ZrMn2Al10 (space group Cmcm) / r2SCAN meta-GGA / states at the Fermi level: 0.48 per eV per atom
Cs3FeF6 (space group Fm-3m) / HSE06 hybrid DFT / sizes of the largest moments within atomic spheres (Fe): 4.13 μB
Pt2AuZn3 (space group P4/mmm) / r2SCAN meta-GGA / plasma frequency: 7.09 eV / rms Fermi velocity: 10.7 ×10⁵ m/s / resistivity times mean free path: 11.5 ×10⁻¹⁶ Ω m² / lowest plasma frequency: 6.47 eV / highest plasma frequency: 8.19 eV / resistivity times mean free path along best axis: 9.49 ×10⁻¹⁶ Ω m²
InAl2P3 (space group Imm2), same cell size and shape as InAl2As3 / DFT (PBEsol) / shear modulus (Hill average): 38.74 GPa / Young's modulus (Hill average): 91.37 GPa / Poisson's ratio (Hill average): 0.179 / longitudinal speed of sound in a polycrystal: 5.792 km/s / transverse speed of sound in a polycrystal: 3.621 km/s
AuCl3 (space group P21/c), biaxially strained by +1.5% in the (001) plane / rev-vdW-DF2 / theoretical smallest direct gap: 1.127 eV
Fe2PS3 (space group Pm) / r2SCAN meta-GGA / field gradient Vzz (P): 9.18 ×10²¹ V/m² / field gradient's asymmetry (P): 0.66
Sr2AgAs2 (space group C2/m) / HSE06 hybrid DFT / theoretical least direct gap: 0.58 eV / theoretical band gap with spin-orbit coupling: 0.18 eV / theoretical least direct gap with spin-orbit coupling: 0.59 eV
La2Os2Cl (space group P63/mmc) / r2SCAN+rVV10 / quadrupole coupling size (Cl): 0.816 MHz / highest NQR line (Cl): 0.408 MHz
Hf2TiAs3 (space group P-3m1) / r2SCAN meta-GGA / theoretical band gap: 0.00 eV
ordered Mg0.8Zn0.2Se (space group R3m), for T = 300 K / r2SCAN+rVV10 / median free path (heat carriers): 69 nm / median speed (heat carriers): 2.3 km/s / median lifetime (heat carriers): 31 ps
Heusler YPd2Sn / PBEsol + spin-orbit coupling / superconducting gap: 0.97 meV / gap spread: 54 % / London penetration depth: 71 nm / coherence length: 47 nm / Sommerfeld coefficient with phonon enhancement: 11 mJ/(K² mol of formula units) / states of both spins at Fermi level: 0.48 per eV per atom
mitrofanovite Pt3Te4, B at the Te position (site 2 of 2), 1/16 substitution / r2SCAN meta-GGA / lattice constant a: 3.959 Å / lattice constant c: 37.48 Å / mean distance from the doped site to its 3 nearest neighbours: 2.105 Å / change in volume per atom: -1.039 %
amorphous 29La2O3–71TeO2 (mol%) / r2SCAN+rVV10 (remark: a learned potential made the glass; this method failed its lab check; its conductivities tend to be low) / Allen-Feldman thermal conductivity (100 K): 0.312 W/(m K) / Allen-Feldman thermal conductivity (150 K): 0.388 W/(m K) / Allen-Feldman thermal conductivity (200 K): 0.438 W/(m K) / Allen-Feldman thermal conductivity (250 K): 0.473 W/(m K) / Allen-Feldman thermal conductivity (400 K): 0.527 W/(m K) / Allen-Feldman thermal conductivity (500 K): 0.544 W/(m K)
Li3TaSeS3 (space group R3m) / r2SCAN+rVV10 / volume: 27.6 Å³ per atom
RbNbO3 (space group P4mm) / r2SCAN meta-GGA / formation energy: -2.71 eV per atom
NbNi3 (space group Pmmn), (100) surface, ending in NbNi3 over NbNi3 / r2SCAN meta-GGA / work function: 4.77 eV
Cs2CdGe3Se8 (space group P212121) / PBE+D3 / lattice constant a: 7.720 Å / lattice constant b: 12.522 Å / lattice constant c: 17.833 Å [experiment: a = 7.705, b = 12.682, c = 17.821 Å (293 K, diffraction, on the paper's own axes)]
Na7Al3O8 (space group P-1), holes / HSE06 + spin-orbit coupling (remark: The holes are so heavy that they may hop rather than move in bands, which the calculation assumes) / highest power factor over relaxation time (300 K): 2.8 ×10¹⁰ W/(m K² s) / highest power factor over relaxation time (600 K): 2.4 ×10¹⁰ W/(m K² s) / highest power factor over relaxation time (900 K): 2.7 ×10¹⁰ W/(m K² s)
Ba3Fe2PtO9 (space group P-3m1) / r2SCAN+U / states at the Fermi level: 0.27 per eV per atom
MgIn2Se4 (space group R-3m), holes / HSE06 + spin-orbit coupling / Seebeck coefficient at 300 K (doping 1e+18 per cm³): 523 μV/K / Seebeck coefficient at 300 K (doping 1e+19 per cm³): 327 μV/K / Seebeck coefficient at 300 K (doping 1e+20 per cm³): 154 μV/K / Seebeck coefficient at 300 K (doping 1e+21 per cm³): 77 μV/K
MgScVO4 (space group C2/m) / r2SCAN+U / field gradient Vzz (Mg): 0.20 ×10²¹ V/m² / field gradient's asymmetry (Mg): 0.20 / quadrupole coupling size (Mg): 0.961 MHz / highest NQR line (Mg): 0.286 MHz / field gradient Vzz (V): 7.03 ×10²¹ V/m² / field gradient's asymmetry (V): 0.99
BaYCu2Ge2 (space group P-3m1) / r2SCAN meta-GGA / formation energy: -0.61 eV per atom
HgBeTe2 (space group I-42d), (102)-oriented surface / r2SCAN+rVV10 / surface ionization energy: 5.35 eV
MgYAg6 (space group C2/m), neutral Y vacancy, 32-atom cell, μi = μi(pure element) / HSE06 hybrid DFT (remark: doubtful: it includes the strain energy of another functional's geometry) / formation energy: 2.12 eV